{"formula": "tetragonal ZrHfPt", "sg": "P4/nmm", "case": "constrained to the ZrTiPt lattice", "xc": "PBEsol", "remark": "without LO-TO splitting", "top zone-centre optical mode [cm-1]": 255}
{"formula": "RuAgPtNiAl4", "sg": "Pmmm", "xc": "PBEsol", "remark": "without LO-TO splitting", "top zone-centre optical mode [cm-1]": 410}
{"formula": "rhombohedral GdAgAl4Ge2", "sg": "R-3m", "xc": "SevenNet-l3i5 (machine-learned potential)", "remark": "without LO-TO splitting", "top zone-centre optical mode [cm-1]": 261}
{"formula": "cubic BaWF6", "sg": "Fm-3m", "case": "-2% [001] uniaxial strain", "xc": "PBEsol", "remark": "without LO-TO splitting", "top zone-centre optical mode [cm-1]": 638}
{"formula": "GeBiTe3", "sg": "R-3", "xc": "HSE06+D3(BJ)", "remark": "without LO-TO splitting", "top zone-centre optical mode [cm-1]": 301}
{"formula": "Li2ScRhO4", "sg": "P2/m", "xc": "SevenNet-l3i5 (machine-learned potential)", "remark": "without LO-TO splitting", "top zone-centre optical mode [cm-1]": 513}
{"formula": "orthorhombic Na3VS2Se2", "sg": "Fmm2", "xc": "HSE06", "remark": "without LO-TO splitting", "top zone-centre optical mode [cm-1]": 491}
{"formula": "Ba5Bi3O", "sg": "I4/mcm", "xc": "r2SCAN+rVV10", "remark": "without LO-TO splitting", "top zone-centre optical mode [cm-1]": 310}
{"formula": "cubic TiRh7", "sg": "Fm-3m", "xc": "HSEsol", "remark": "without LO-TO splitting", "top zone-centre optical mode [cm-1]": 274}
{"formula": "tetragonal molybdenum(IV) oxide", "sg": "P42/mnm", "case": "constrained to the VO2 lattice", "xc": "PET-OMat-S (machine-learned potential)", "remark": "doubtful: it relaxed to a cell whose proportions differ from the given one's by over 8%; without LO-TO splitting", "top zone-centre optical mode [cm-1]": 847, "experiment": "MoO2 (monoclinic, P21/c): highest zone-centre phonon = 740 cm⁻¹ (film, Raman spectroscopy)"}
{"formula": "rhombohedral Sr8NbRuO12", "sg": "R-3", "xc": "MACE-MPA-0 (machine-learned potential)", "remark": "without LO-TO splitting", "top zone-centre optical mode [cm-1]": 624}
{"formula": "C12H20CoN2O12", "sg": "C2/m", "case": "at 1.5 GPa", "xc": "rVV10", "remark": "without LO-TO splitting", "top zone-centre optical mode [cm-1]": 3351}
{"formula": "YGaO3", "sg": "Pcca", "xc": "PBEsol", "remark": "without LO-TO splitting", "top zone-centre optical mode [cm-1]": 728}
{"formula": "In3BAs4", "sg": "Pmm2", "xc": "PBEsol", "remark": "without LO-TO splitting", "top zone-centre optical mode [cm-1]": 565}
{"formula": "cubic Dy3Ni6Ga2", "sg": "Im-3m", "xc": "r2SCAN", "remark": "without LO-TO splitting", "top zone-centre optical mode [cm-1]": 265}
{"formula": "SiO2", "sg": "Ibam", "xc": "PET-MAD-S 1.6 (machine-learned potential)", "remark": "without LO-TO splitting", "top zone-centre optical mode [cm-1]": 1172, "experiment": "SiO2 (rutile (stishovite), P42/mnm): highest zone-centre phonon = 967 cm⁻¹ (Raman scattering)"}
{"formula": "tetragonal ZnGa2GeN4", "sg": "I-42m", "case": "+1.5% isotropic strain within the (001) plane", "xc": "PBEsol", "remark": "without LO-TO splitting", "top zone-centre optical mode [cm-1]": 699}
{"formula": "monoclinic Rb4NbO4", "sg": "C2/m", "xc": "r2SCAN", "remark": "without LO-TO splitting", "top zone-centre optical mode [cm-1]": 709}
{"formula": "rhombohedral Li3TaS3Te", "sg": "R3m", "xc": "r2SCAN", "remark": "without LO-TO splitting", "top zone-centre optical mode [cm-1]": 454}
{"formula": "tetragonal BeZnS2", "sg": "P-4m2", "case": "+1.5% isotropic strain within the (001) plane", "xc": "PBEsol", "remark": "without LO-TO splitting", "top zone-centre optical mode [cm-1]": 553}
{"formula": "cubic dimagnesium silicide", "sg": "Fm-3m", "xc": "revPBE", "remark": "without LO-TO splitting", "top zone-centre optical mode [cm-1]": 266, "experiment": "highest zone-centre phonon = 267 cm⁻¹ (at 300 K)"}
{"formula": "tetragonal EuCuSF", "sg": "P4/nmm", "xc": "r2SCAN", "remark": "without LO-TO splitting", "top zone-centre optical mode [cm-1]": 323}
{"formula": "rock-salt scandium monoselenide", "xc": "PBEsol", "remark": "without LO-TO splitting", "top zone-centre optical mode [cm-1]": 246}
{"formula": "SnSi3", "sg": "Cm", "case": "+3% biaxial strain in the (001) plane", "xc": "SevenNet-0 (machine-learned potential)", "remark": "without LO-TO splitting", "top zone-centre optical mode [cm-1]": 411}